Calculated properties

## GaPt3Pd (space group Cmcm)
r2SCAN results
average Bader charge of Pd: -0.03 e
average Bader charge of Pt: -0.30 e
average Bader charge of Ga: 0.93 e

## BiSrCaAsO6 (space group R3)
HSE06 results
volume per atom: 13.2 Å3/atom

## Th2Se5 (space group Pbcn)
HSE06, corrected for spin-orbit coupling results
calculated minimum direct energy gap: 1.55 eV

## GaGeBr (space group Cmcm)
r2SCAN+rVV10 shifted to the HSE06 gap results
refractive index along the a axis at 589 nm: 3.92
refractive index n along [010] at λ = 589 nm: 2.84
refractive index along the c axis at 589 nm: 2.94

## Sr2IrZnGe6 (space group P4mm)
r2SCAN results
density: 6.96 g/cm³
decomposition energy (negative if stable): 44 meV/atom
atomization energy per atom: 3.98 eV/atom
Fermi-level density of states: 0.27 per eV per atom

## C12H4N2S2 (space group P-1)
r2SCAN+rVV10 results
second-order elastic constant C24: -0.3 GPa
second-order elastic constant C25: 0.9 GPa
second-order elastic constant C26: -4.4 GPa
second-order elastic constant C34: 1.6 GPa
second-order elastic constant C35: -4.2 GPa
second-order elastic constant C36: -1.7 GPa

## AgNi6Sb (space group P-6m2)
r2SCAN results
volume per atom: 12.4 Å3/atom

## Ru2Si (space group C2/m)
r2SCAN results
Ru 4d PDOS at EF (states/eV/Ru atom): 0.84
Si 3p PDOS at EF (states/eV/Si atom): 0.077

## K2SO4 (space group Pnma)
HSEsol results
unit cell dimension a: 7.408 Å
length of lattice vector b: 5.716 Å
lattice constant c: 10.008 Å
measured: a = 7.451, b = 5.75, c = 10.04 Å (200 K, diffraction, on the paper's own axes)

## tungsten trioxide (WO3) (space group P2_12_12_1)
r2SCAN results
second-order elastic constant C11: 84.6 GPa
second-order elastic constant C12: -7.7 GPa
second-order elastic constant C13: 2.5 GPa
second-order elastic constant C22: 151 GPa
second-order elastic constant C23: 44.2 GPa
second-order elastic constant C33: 94.6 GPa

## ordered LiCdSb0.5P0.5 (space group R3m)
r2SCAN shifted to the HSE06 gap results
calculated optical absorption onset relative to Eg: 0.12 eV
direct absorption onset at α = 10 μm⁻¹: 2.19 eV
linear absorption coefficient (direct transitions, 589 nm): 8.1 per μm
maximum theoretical PV efficiency for a 0.5-micrometer-thick absorber (direct absorption only): 7.6 %

## Pt2CaSi (space group P6_222)
r2SCAN results
average Bader charge of Ca: 1.47 e
average Bader charge of Pt: -1.47 e
average Bader charge of Si: 1.47 e